Computed values

rhombohedral C3In2N6 in R-3c, zinc substituting for indium, in equilibrium with the phases into which the crystal would decompose by r2SCAN with HSE06 band edges (remark: further charges may be stable) → formation energy (E_F = E_g/2) 1.44 eV
δ-GaSe in P63mc by r2SCAN with spin–orbit coupling → a-axis electrical conductivity per relaxation time σ/τ of the undoped material at 900 K 0.00083 ×10¹⁸ per Ω m s
orthorhombic CoGeMn2 in Imm2, Ge 3d core level, reference: germanium, in space group 227 by r2SCAN → binding energy with respect to E_F 29.15 eV, BE shift -0.21 eV, core-level shift excluding final-state screening 0.17 eV, relaxation contribution to the binding energy shift -0.38 eV
tetragonal AgInTe2 in I-42d, temperature: 300 by Boltzmann equation in PET-MAD, on a structure that the potential relaxed and DFT didn't → average phonon thermal conductivity at 300 K from Boltzmann transport with an ML potential 1.72 W/m·K, κ_ph at 300 K along the most thermally conductive direction, from the BTE using a machine learning potential (MLP) 1.80 W/m·K, phonon thermal conductivity κ_ph in the direction where it is lowest, from the Boltzmann equation with an ML potential at 300 K 1.68 W/m·K, ratio of largest to smallest principal lattice thermal conductivity at 300 K from the phonon Boltzmann equation with a machine-learnt potential 1.08, average isotopically pure lattice thermal conductivity at 300 K (BTE, machine-learning potential) 1.72 W/m·K, mean ratio of phonon linewidth to phonon frequency at 300 K from the Boltzmann equation with MLIP force constants 5.79 %; vs experimental value: thermal conductivity 1.57 W/(m K) (polycrystal, 295 K, less the electrons' part, laser flash)